Simulation summary

According to DFT-r2SCAN, Ga3La4Zn (I4/mmm) has a Vzz at the La nucleus of 2.42 ×10²¹ V/m², an EFG asymmetry (La) of 0.22, an absolute value of eQV_zz/h at the lanthanum nucleus of 12.0 MHz, a frequency of the uppermost La NQR line of 2.57 MHz, a Vzz at the Zn nucleus of 0.16 ×10²¹ V/m² and an EFG asymmetry (Zn) of 0.00. According to DFT-r2SCAN, PdS4Zr2 (Cm) has a DOS effective mass md* of the conduction band of 1.0 mₑ, an effective density of states in the conduction band at 300 K of 2.6e+19 per cm³, an energy separation between the two lowest conduction bands of 0.32 eV, a hole effective mass mp* of 0.94 mₑ, a DOS effective mass m*_DOS (holes) of 1.5 mₑ and a VB effective density of states at 300 K of 4.6e+19 per cm³. At the PBE0 level, substitutional zinc on the aluminum site neighboring substitutional sulfur on the nitrogen site in w-aluminium nitride shows a (+/0) thermodynamic transition level above the valence band edge of 0.70 eV. According to r²SCAN + SOC, cadmium chloride hydroxide (P63mc) has a r2SCAN gap with SOC of 3.15 eV. At the DFT-r2SCAN level, B2FeRu5Zr2 (P4/mbm) shows a Zr 4d orbital occupancy per atom of 2.9, an occupied Zr 4d band center relative to the Fermi level of -2.76 eV, a Fe 3d orbital occupancy per atom of 6.4, an occupied Fe 3d band center relative to the Fermi level of -3.33 eV, a Ru 4d orbital occupancy per atom of 7.3 and an occupied Ru 4d band center relative to the Fermi level of -2.67 eV. At the optB88-vdW level, AgAuIn2Pd (P3m1) shows an electronic density of states near the Fermi level (within about 0.2 eV) of 0.394 states/eV per atom. At the DFT-r2SCAN level, GeTc2 (I4/mmm) shows a shear elastic modulus of 101 GPa and an E-modulus of 269 GPa. At the HSE06 + SOC level, electrons in BaMg2Ti2O7 (Imm2) shows a S at carrier concentration 1e+18 cm⁻³ and T = 600 K of -730 μV K⁻¹, a S at carrier concentration 1e+19 cm⁻³ and T = 600 K of -532 μV K⁻¹, a S at carrier concentration 1e+20 cm⁻³ and T = 600 K of -335 μV K⁻¹ and a S at carrier concentration 1e+21 cm⁻³ and T = 600 K of -146 μV K⁻¹. According to DFT-PBEsol, wurtzite lithium chloride has a volume of 20 Å³/atom. When LiCl (Fm-3m) is measured, the volume is 17.00 Å³/atom (diffraction). At the r²SCAN+rVV10 with HSE06 band edges level, Er on Bi's site in Bi2WO4(TeO3)2 (C2/c) shows an E_ZPL (electron capture, initial charge +1) of 3.59 eV, a Franck–Condon shift for electron capture at charge +1 of 1.25 eV, an average phonon energy ⟨ħω⟩ for electron trapping at a defect of charge +1 of 45 meV, a lower limit on the Huang–Rhys factor for electron capture by a center of charge +1 of 27.4, a classical NMP barrier (e⁻ capture, initial charge state +1) of 1.10 eV and a vertical emission energy for radiative electron capture by the +1 state of 2.34 eV. According to DFT-r2SCAN, AlIrTh (P-62m) has an avg. Bader vol. (Th) of 21.3 Å3, an avg. Bader vol. (Ir) of 30.5 Å3 and an avg. Bader vol. (Al) of 10.1 Å3. At the DFT-r2SCAN level, Li2SrAg2Sb2 (R-3m) shows an Ag–Sb nearest-neighbor distance of 2.77 Å, a Li–Sb nearest-neighbor distance of 2.82 Å and a Sr–Sb nearest-neighbor distance of 3.45 Å.